crystal; space group; system; experiment; theory; remark; result
ordered W0.5Mo0.5Si2; Cmmm; -; -; r2SCAN; -; "DOS within ~0.2 eV of EF 0.068 states/eV per atom; GH 202.7 GPa; aggregate Young's modulus Y (VRH) 468.3 GPa; Drude plasma energy ħω_p averaged over directions 2.511 eV; (ρλ)_avg over directions 55.11 10⁻¹⁶ Ω m²; Voigt-Reuss-Hill Poisson ratio ν_VRH 0.155"
C1 N2 Ti3; P-3m1; -; -; PBEsol+SOC; -; DOS within ~0.2 eV of EF 0.373 states/eV per atom
fcc Ca; Fm-3m; -; shear modulus = 7.35 GPa, Young's modulus = 20.6 GPa, C11 = 27 GPa, C12 = 16 GPa (single crystal); AM05; -; "DOS within ~0.2 eV of EF 1.258 states/eV per atom; mean Fermi speed 3.635 10⁵ m/s; GH 8.49 GPa; aggregate Young's modulus Y (VRH) 21.96 GPa; elastic stiffness c11 22.60 GPa; elastic stiffness c12 15.22 GPa"
ordered W0.2Mo0.8(100) slab; C2/m; 12.9 Å thick; -; PBE; -; DOS within ~0.2 eV of EF 0.736 states/eV per atom
BaZn; Pm-3m; -; -; PBEsol; -; "DOS within ~0.2 eV of EF 0.727 states/eV per atom; mean Fermi speed 6.349 10⁵ m/s; Drude plasma energy ħω_p averaged over directions 5.081 eV; (ρλ)_avg over directions 12.89 10⁻¹⁶ Ω m²"
Te2 Ti1; -; nanosheet, double layer, interlayer rotation 180°, Te over a subsurface Te site; -; rSCAN; -; DOS within ~0.2 eV of EF 0.430 states/eV per atom
Ni3Sn2O2; R-3m; -; -; PBEsol; -; DOS within ~0.2 eV of EF 0.436 states/eV per atom
Ga3 N4 Y1; P-6m2; -; -; LDA; doubtful; DOS within ~0.2 eV of EF 0.018 states/eV per atom
Co2 Ti1 V1; Pmm2; ε_biax = -1.2% in the (001) plane; -; LDA; -; "DOS within ~0.2 eV of EF 1.175 states/eV per atom; mean Fermi speed 2.400 10⁵ m/s"
Al1 Cu1; P4/mmm; -; -; PBE; -; DOS within ~0.2 eV of EF 0.317 states/eV per atom
Co1 Cu1; C2/m; -; -; LDA; -; "DOS within ~0.2 eV of EF 0.838 states/eV per atom; mean Fermi speed 3.113 10⁵ m/s; spin polarization P close to the Fermi level -61.62 %; maximum atom-resolved spin moment 1.590 Bohr magnetons"
γ-MoC; P-6m2; +1.5% uniaxial strain along [11-20], other dimensions held; -; PBE; -; "DOS within ~0.2 eV of EF 0.219 states/eV per atom; mean Fermi speed 5.493 10⁵ m/s; Drude plasma energy ħω_p averaged over directions 4.128 eV; (ρλ)_avg over directions 16.67 10⁻¹⁶ Ω m²; strain energy 4.384 meV/atom; axial stress under uniaxial loading (tensile positive) 8.834 GPa"
AlB2-type TiB2; -; under 1.5 GPa; -; PBEsol; -; "DOS within ~0.2 eV of EF 0.129 states/eV per atom; Drude plasma energy ħω_p averaged over directions 3.595 eV; basal-plane Drude plasma energy ħω_p 3.700 eV; ωp ∥ c 3.373 eV; (ρλ)_avg over directions 22.95 10⁻¹⁶ Ω m²; ρλ figure of merit for basal-plane transport 21.08 10⁻¹⁶ Ω m²"
LaLiSi3; I4mm; on the lattice of LaRhSi3; -; PBE; -; DOS within ~0.2 eV of EF 0.386 states/eV per atom
AlB2-type MgB2; -; -; plasma energy = 6.3 eV (roughly, along c, from the spectral weight below 1.7 eV, at room temperature, by ellipsometry and reflectivity, on a single crystal), plasma energy = 6.3 eV (in the basal plane, 295 K, ellipsometry and reflectivity); PBEsol; -; "DOS within ~0.2 eV of EF 0.232 states/eV per atom; mean Fermi speed 8.490 10⁵ m/s; Drude plasma energy ħω_p averaged over directions 7.125 eV; basal-plane Drude plasma energy ħω_p 7.272 eV; ωp ∥ c 6.824 eV; (ρλ)_avg over directions 8.939 10⁻¹⁶ Ω m²"
TiRu; Pm-3m; on the lattice of ZrRu; -; PBE+SOC; -; DOS within ~0.2 eV of EF 0.297 states/eV per atom
Mo1 N2 Ti1(10-10) slab; P-3m1; 7.4 Å thick; -; PBEsol; -; DOS within ~0.2 eV of EF 0.560 states/eV per atom
rutile-type IrO2; -; -; -; LDA; -; DOS within ~0.2 eV of EF 0.455 states/eV per atom
Mg1 Sr1; Pm-3m; -; -; PBEsol; -; "DOS within ~0.2 eV of EF 0.873 states/eV per atom; mean Fermi speed 4.663 10⁵ m/s; GH 13.34 GPa; aggregate Young's modulus Y (VRH) 33.08 GPa; elastic stiffness c11 30.24 GPa; elastic stiffness c12 16.74 GPa"
α-Ga; -; uniaxially strained by -0.5% along [100]; -; PBE; -; "DOS within ~0.2 eV of EF 0.211 states/eV per atom; mean Fermi speed 7.951 10⁵ m/s; strain energy 0.101 meV/atom; axial stress under uniaxial loading (tensile positive) -0.257 GPa"
Al3 V1; I4/mmm; in the unit cell of AgAl3; -; AM05; doubtful; DOS within ~0.2 eV of EF 0.317 states/eV per atom
Cu2NF; P-4m2; -2.4% biaxial strain in the (001) plane; -; PBEsol+D3; -; "DOS within ~0.2 eV of EF 0.324 states/eV per atom; mean Fermi speed 3.471 10⁵ m/s"
HfSnSe2Te2; Pm; -; -; r2SCAN+D3(BJ); -; DOS within ~0.2 eV of EF 0.182 states/eV per atom
CdO; Fm-3m; at 8 GPa; -; BLYP; -; DOS within ~0.2 eV of EF 0.034 states/eV per atom
hexagonal close-packed Li; -; uniaxially strained by +1.5% along [0001]; unstrained Li (Im-3m): plasma energy = 6.4 eV (Drude fit to optical data), plasma energy = 6.4 eV (by fitting optical data); r2SCAN; -; "DOS within ~0.2 eV of EF 0.454 states/eV per atom; mean Fermi speed 8.526 10⁵ m/s; Drude plasma energy ħω_p averaged over directions 6.770 eV; basal-plane Drude plasma energy ħω_p 6.816 eV; ωp ∥ c 6.677 eV; (ρλ)_avg over directions 9.836 10⁻¹⁶ Ω m²"
tetragonal LaC2; I4/mmm; -; -; PBE; -; "DOS within ~0.2 eV of EF 0.343 states/eV per atom; mean Fermi speed 7.144 10⁵ m/s"
orthorhombic PtSi; Pnma; -; -; LDA; -; DOS within ~0.2 eV of EF 0.220 states/eV per atom
As2 Au1 Ba2 Pt1(11-20) slab; P-6m2; 8.9 Å thick; -; r2SCAN; -; DOS within ~0.2 eV of EF 0.563 states/eV per atom
Mo1 N1 Ti1; P3m1; -; -; r2SCAN; -; "DOS within ~0.2 eV of EF 0.415 states/eV per atom; mean Fermi speed 4.967 10⁵ m/s; GH 130.9 GPa; aggregate Young's modulus Y (VRH) 333.8 GPa; elastic stiffness c11 457.7 GPa; elastic stiffness c12 107.7 GPa"
L10 NbIr; -; -; Young's modulus = 268 GPa (L1_0); r2SCAN; -; "DOS within ~0.2 eV of EF 0.768 states/eV per atom; mean Fermi speed 6.445 10⁵ m/s; GH 110.2 GPa; aggregate Young's modulus Y (VRH) 291.6 GPa; elastic stiffness c11 453.3 GPa; elastic stiffness c12 155.6 GPa"
Cu2 Hf1 Ta1; P-6m2; -; -; vdW-DF-cx; -; "DOS within ~0.2 eV of EF 0.823 states/eV per atom; mean Fermi speed 2.880 10⁵ m/s"
Cr1 I1 P1; R3m; -; -; LDA; -; "DOS within ~0.2 eV of EF 0.624 states/eV per atom; mean Fermi speed 2.410 10⁵ m/s; spin polarization P close to the Fermi level 92.12 %; maximum atom-resolved spin moment 2.549 Bohr magnetons"